At the r²SCAN level, SrMg2Sb2 (P-3m1) shows a volume of 30.4 Å³/atom. Experiment gives it a volume of 29.96 Å³/atom (diffraction).